{"formula": "AgBiF₄", "sg": "R-3m", "xc": "DFT-r2SCAN", "volume [Å³ per atom]": 16}
{"formula": "body-centered cubic elemental sodium", "case": "at 4 gigapascals", "expt.": "Na (Im-3m) at ambient pressure: volume = 37.98 Å³/atom (78 K, diffraction)", "xc": "PET-OMat-S (machine-learned potential)", "volume [Å³ per atom]": 27}
{"formula": "Pt2Si", "sg": "I4/mmm", "case": "+3% biaxial strain in the (001) plane", "expt.": "unstrained Pt2Si (I4/mmm): volume = 15.49 Å³/atom (diffraction)", "xc": "DFT-r2SCAN", "volume [Å³ per atom]": 15}
{"formula": "Ga₂La", "sg": "P6/mmm", "expt.": "volume = 23.72 Å³/atom (293 K, diffraction)", "xc": "DFT-PBE", "volume [Å³ per atom]": 24}
{"formula": "BeMnNb", "sg": "Imma", "xc": "DFT-r2SCAN", "volume [Å³ per atom]": 13}
{"formula": "cubic tripotassium bismuthide", "expt.": "K3Bi (P63/mmc): volume = 45.17 Å³/atom (diffraction)", "xc": "SevenNet-l3i5 (machine-learned potential)", "volume [Å³ per atom]": 42}
{"formula": "FeScO3", "sg": "R3m", "xc": "r2SCAN+U", "volume [Å³ per atom]": 11}
{"formula": "Cl₃La₃P", "sg": "Pm-3m", "xc": "DFT-r2SCAN", "volume [Å³ per atom]": 29}
{"formula": "anti-Ruddlesden-Popper I₂Na₄O", "expt.": "volume = 24.67 Å³/atom (diffraction)", "xc": "DFT-r2SCAN", "volume [Å³ per atom]": 25}
{"formula": "Br₄CaZn", "sg": "I4₁/a", "xc": "r2SCAN+rVV10", "volume [Å³ per atom]": 27}
{"formula": "La₈Pt", "sg": "Fm-3m", "xc": "DFT-r2SCAN", "volume [Å³ per atom]": 38}
{"formula": "antiperovskite CMgNi₃", "case": "biaxial ε_∥ = -1%, (001) plane", "xc": "DFT-PBEsol", "volume [Å³ per atom]": 11}
{"formula": "cubic rubidium tetrahydridoborate", "sg": "F-43m", "xc": "DFT-PBE", "volume [Å³ per atom]": 15}
{"formula": "Al₂Ga₂Li", "sg": "I4/mmm", "xc": "DFT-r2SCAN", "volume [Å³ per atom]": 16}
{"formula": "Co₂Li₃O₆Ta", "sg": "Fddd", "xc": "r2SCAN+U", "volume [Å³ per atom]": 9}
{"formula": "elemental rhodium", "case": "at 20 gigapascals", "expt.": "Rh (Fm-3m) at ambient pressure: volume = 13.75 Å³/atom (diffraction)", "xc": "DFT-r2SCAN", "volume [Å³ per atom]": 13}